Computed values

r²SCAN+rVV10 gives C12H14N4S2 in P-1, #2 a 3p orbital population per S atom (occupied states) of 3.9 and a DOS-weighted average of E − E_VBM over occupied S 3p states of -2.68 eV. r²SCAN + SOC gives Sn5TeSe4 in C2/m, #12 (remark: The undoped crystal's own electrons and holes change the coefficient by 10 μV/K or more up to 10¹⁸ per cm³ at 300 K, up to 10¹⁹ at 600 K and up to 10²⁰ at 900 K, and the second set's often at heavier doping and lower temperature too. Those values, of which some even have their sign reversed, hang on the gap, and on giving electrons and holes the same relaxation time. r2SCAN usually makes a gap too narrow. HSE06 gives these bands a gap of 0.14 eV) an undoped Seebeck coefficient α at 300 K (scattering rate ∝ DOS) of 71 μV K⁻¹, an undoped Seebeck coefficient α at 600 K (scattering rate ∝ DOS) of 72 μV K⁻¹ and an undoped Seebeck coefficient α at 900 K (scattering rate ∝ DOS) of 61 μV K⁻¹. DFT (LDA) gives BaCu2Se2 in Pnma, #62 (biaxial ε∥ = +1.5%, (001) plane) a V/N of 20.6 A^3/atom. Measurements on unstrained BaCu2Se2 (Pnma) find a volume of 21.75 Å³/atom (diffraction). r²SCAN+rVV10 gives C10H18Al2N2O12 in C2, #5 an electric field gradient Vzz at N of -8.63 ×10²¹ V/m², a N-site field-gradient asymmetry parameter of 0.06, a N quadrupolar coupling constant CQ (absolute value) of 4.27 MHz, a highest N NQR frequency of 3.26 MHz, an electric field gradient Vzz at Al of 1.30 ×10²¹ V/m² and an Al-site field-gradient asymmetry parameter of 0.55. DFT-HSE06 predicts that Ir2S3 in Pbcn has a calculated smallest direct gap of 1.82 eV, a calculated band gap in the presence of spin-orbit coupling of 1.70 eV and a calculated smallest direct gap including spin–orbit coupling (SOC) of 1.74 eV. DFT-PBEsol gives Cd2Zn4S2TeSe3 in C2, #5 (with the lattice vectors of Mg2Zn4S2TeSe3) (remark: doubtful) an average high-frequency dielectric constant of 7.456 and an orientationally averaged refractive index in the long-wavelength limit of 2.731. BLYP predicts that the (110) surface plane of Mg3BN3 (magnesium boron nitride) in P4/mmm, #123 (slab thickness = 8.7 Å) has a calculated band gap Eg of 0.72 eV. r²SCAN+rVV10 predicts that Ca3P in P21/m, #11 has a bulk modulus B of 27 GPa. rVV10 gives 1T-platinum disulfide in P-3m1, #164 (shear strain of +6.75% between the [11-20] and [0001] directions) a calculated band gap Eg of 0.23 eV. Experiment gives unstrained PtS2 (P-3m1) a band gap of 0.95 eV (layer-type structure). rVV10 gives C5H6N2O5 in P-1, #2 (P = 3 GPa) a harmonic average of the effective mass of holes over crystal directions of 1.950 mₑ. r²SCAN+rVV10 with HSE06 band edges gives the cubic MnSe(100)/orthorhombic GeSe(001) heterojunction a hole barrier from MnSe into GeSe of 0.11 eV and an electron barrier from GeSe into MnSe of 0.98 eV. DFT-r2SCAN gives CrRuAs2 in Pmn21, #31 a Bader volume averaged over Cr sites of 10.5 Å³, a Bader volume averaged over Ru sites of 15.9 Å³ and a Bader volume averaged over As sites of 17.9 Å³. r²SCAN+rVV10 gives ZrTi2Te6 in P-31m, #162 a strain ε of the layer when freed from the bulk of -0.3 %, a d_interlayer (bulk) of 6.63 angstrom and a shortest interatomic distance between layers of 3.81 angstrom. DFT-r2SCAN predicts that La6RhPt2 in P21/c has a 5d orbital population per La atom (occupied states) of 2.1, a La 5d-band center vs. EF (occupied states) of -1.78 eV, a 4f orbital population per La atom (occupied states) of 0.2, a La 4f-band center vs. EF (occupied states) of -2.11 eV, a 4d orbital population per Rh atom (occupied states) of 8.3 and a Rh 4d-band center vs. EF (occupied states) of -2.94 eV. DFT-r2SCAN predicts that Cr2Ir in Fd-3m has a ΔEf of 0.05 eV/atom. DFT-r2SCAN gives BaTa2N4 in Cc a valence-band separation Ev1 − Ev2 of 0.05 eV.